{"compound": "TaPd3 contact to AlAs(001)", "method": "r2SCAN with HSE06 band edges", "remark": "this method failed its lab check", "electron barrier [eV]": 0.78, "hole barrier [eV]": 1.21}
{"compound": "V2CdBr6", "space_group": "C2/m", "system": "sheet, 2 layers", "method": "r2SCAN+D3(BJ)-ATM", "remark": "not the ground state", "cleavage energy [J/m2]": 0.18}
{"compound": "Sc2Ru3In", "space_group": "Cmmm, #65", "method": "r2SCAN", "volume [Å³/atom]": 16.3}
{"compound": "Y8GaP3Te4", "space_group": "R-3m, #166", "method": "r2SCAN+rVV10", "remark": "metallic, and in good metals electrons carry most of the heat", "bulk over shear modulus": 1.54, "longitudinal sound speed [km/s]": 4.99, "transverse sound speed [km/s]": 2.94, "mean sound speed [km/s]": 3.26, "Debye temperature [K]": 327, "minimum lattice thermal conductivity [W/(m K)]": 0.69}
{"compound": "Nb5SnGe2", "space_group": "I4/mcm", "method": "r2SCAN", "permittivity at 633 nm (ε1)": 1.2, "permittivity at 633 nm (ε2)": 20}
{"compound": "FeIr5", "space_group": "P4/mmm, #123", "method": "r2SCAN", "field gradient Vzz (Fe) [×10²¹ V/m²]": -1.12, "field gradient's asymmetry (Fe)": 0.00}
{"compound": "WMn2Ni", "space_group": "P4/mmm, #123", "method": "PBEsol", "lowest optical phonon at the zone centre (negative if imaginary) [cm⁻¹]": 169.5}
{"compound": "ThFe5", "space_group": "P6/mmm", "method": "r2SCAN+SOC", "orbital moments (spins along c, Th) [μB]": -0.050}
{"compound": "BaCaCrF7", "space_group": "P2/c, #13", "system": "(010) surface, terminated by half a layer of F over 2 F, from the bulk band edges", "method": "r2SCAN+U", "surface ionization energy [eV]": 7.40}
{"compound": "KTb(C2O4)(SO4)·H2O", "space_group": "P21/c, #14", "method": "r2SCAN+rVV10", "volume [Å³/atom]": 11.5, "lab value": "volume = 11.68 Å³/atom (113 K, diffraction)"}
{"compound": "Sc4Sb3Te", "space_group": "Cmmm", "system": "(001) surface, slab: large", "method": "RPBE", "adsorption energy of O by RPBE [eV]": -2.46}
{"compound": "La3Mo4O16F", "space_group": "P-1, #2", "system": "Mo on the La site, site 2i at 0.28 0.66 0.11", "method": "r2SCAN with HSE06 band edges", "transition level above valence band (+3/+2) [eV]": 2.37, "transition level below conduction band (+3/+2) [eV]": 2.72, "transition level above valence band (+2/+1) [eV]": 2.69, "transition level below conduction band (+2/+1) [eV]": 2.40, "transition level above valence band (+1/0) [eV]": 3.15, "transition level below conduction band (+1/0) [eV]": 1.94}
{"compound": "Na3TiF7", "space_group": "R3m, #160", "method": "TASK", "remark": "doubtful", "hole mass (harmonic mean over directions) [m_e]": 4.033}
{"compound": "Ca2Cu7Ga3", "space_group": "P2/m, #10", "method": "r2SCAN", "width of hyperbolic range [eV]": 0.00, "mean interband ε2 from 800 to 2500 nm": 34}
{"compound": "TlCuHgS2", "space_group": "P2/c", "method": "r2SCAN+rVV10", "volume [Å³/atom]": 24.1}
{"compound": "GaAsSb (Sb content 50%)/AlAs, strained to In0.0125Al0.9875As (110)", "method": "HSE06+SOC", "electron barrier from the first layer into the second [eV]": 0.0540, "hole barrier from the first layer into the second [eV]": 1.24, "calculated first layer's gap [eV]": 0.701, "calculated second layer's gap [eV]": 1.99}
{"compound": "Ir2Si contact to Si(001), with segregated Zr", "method": "r2SCAN", "interface energy [J/m²]": -0.46}
{"compound": "C6H8BrNO", "space_group": "P21/c", "method": "r2SCAN+rVV10", "mean Bader basin volume (C) [Å³]": 10.7, "mean Bader basin volume (H) [Å³]": 4.7, "mean Bader basin volume (O) [Å³]": 16.3, "mean Bader basin volume (N) [Å³]": 13.6, "mean Bader basin volume (Br) [Å³]": 42.8}
{"compound": "PtI3", "space_group": "C2/c", "method": "r2SCAN+SOC", "valence spin splitting [meV]": 0.00, "valence spin splitting coefficient α [eV Å]": 0.00, "conduction spin splitting [meV]": 0.00, "conduction spin splitting coefficient α [eV Å]": 0.00}
{"compound": "Ca4TiSn3Si4O20", "space_group": "P-1, #2", "method": "HSE06", "net magnetic moment [μB/atom]": 0.00}
{"compound": "W7GeSi4", "space_group": "P4/nmm, #129", "method": "r2SCAN", "shear modulus [GPa]": 161, "Young's modulus [GPa]": 400}
{"compound": "Y2TiAl", "space_group": "P3", "method": "r2SCAN", "remark": "the magnetic order is undecided", "net magnetic moment [μB/atom]": 0.12}
{"compound": "ordered In0.5Al0.5As", "space_group": "R3m, #160", "method": "r2SCAN+rVV10", "rms displacement at 298 K (In, c) [Å]": 0.104, "rms displacement at 298 K (In, perpendicular to c) [Å]": 0.108, "rms displacement at 298 K (Al, c) [Å]": 0.097, "rms displacement at 298 K (Al, perpendicular to c) [Å]": 0.097, "rms displacement at 298 K (As, c) [Å]": 0.093, "rms displacement at 298 K (As, perpendicular to c) [Å]": 0.096}
{"compound": "Ni5Ge3", "space_group": "Cmmm, #65", "method": "r2SCAN", "interband ε2 (0.5 eV)": 44, "interband ε2 (0.75 eV)": 21, "interband ε2 (1 eV)": 24, "interband ε2 (1.25 eV)": 24, "interband ε2 (1.5 eV)": 21, "interband ε2 (2 eV)": 16}
{"compound": "orthorhombic Ir2Si(010) on cubic TiN(100), fit 2", "method": "r2SCAN+rVV10", "work of separation [J/m²]": 2.46, "shortest distance across [Å]": 2.03, "contact potential [eV]": 2.41}
{"compound": "Hf3CrCo8", "space_group": "R3m, #160", "method": "r2SCAN", "states at the Fermi level per eV per atom of its element (Hf 5d)": 0.52, "states at the Fermi level per eV per atom of its element (Cr 3d)": 0.48, "states at the Fermi level per eV per atom of its element (Co 3d)": 1.04}
{"compound": "Ir2Co3Ni3", "space_group": "Pmm2, #25", "system": "1 + 1 superlattice", "method": "r2SCAN", "calculated band gap [eV]": 0.00}
{"compound": "xieite (FeCr2O4)", "method": "r2SCAN+U", "nearest neighbours (Cr–O) [Å]": 1.95, "nearest neighbours (Fe–O) [Å]": 2.06}
{"compound": "ordered Ga0.25Al0.75N", "space_group": "Pmn21, #31", "system": "N on the Ga site", "method": "r2SCAN with HSE06 band edges", "transition level above valence band (+2/+1) [eV]": 1.02, "transition level below conduction band (+2/+1) [eV]": 3.94, "transition level above valence band (+1/0) [eV]": 2.30, "transition level below conduction band (+1/0) [eV]": 2.67, "transition level above valence band (0/-1) [eV]": 2.45, "transition level below conduction band (0/-1) [eV]": 2.51}
{"compound": "MnP4", "space_group": "Cc", "system": "C on P's site, site 4a at 0.29 0.06 0.52", "method": "r2SCAN with HSE06 band edges", "unpaired electrons (charge 0)": 1, "unpaired electrons (charge -1)": 0.00}
{"compound": "CsRbMg3SiAs4", "space_group": "P2", "method": "PBEsol", "remark": "doubtful", "static dielectric constant": 13.7}
{"compound": "Ba3In2O6", "space_group": "I4/mmm, #139", "method": "PBEsol", "onset of strong absorption (10 per μm) [eV]": 3.490, "refractive index at 589 nm": 2.161, "extinction coefficient at 589 nm": 0.181, "refractive index at 193 nm": 2.188, "extinction coefficient at 193 nm": 1.224}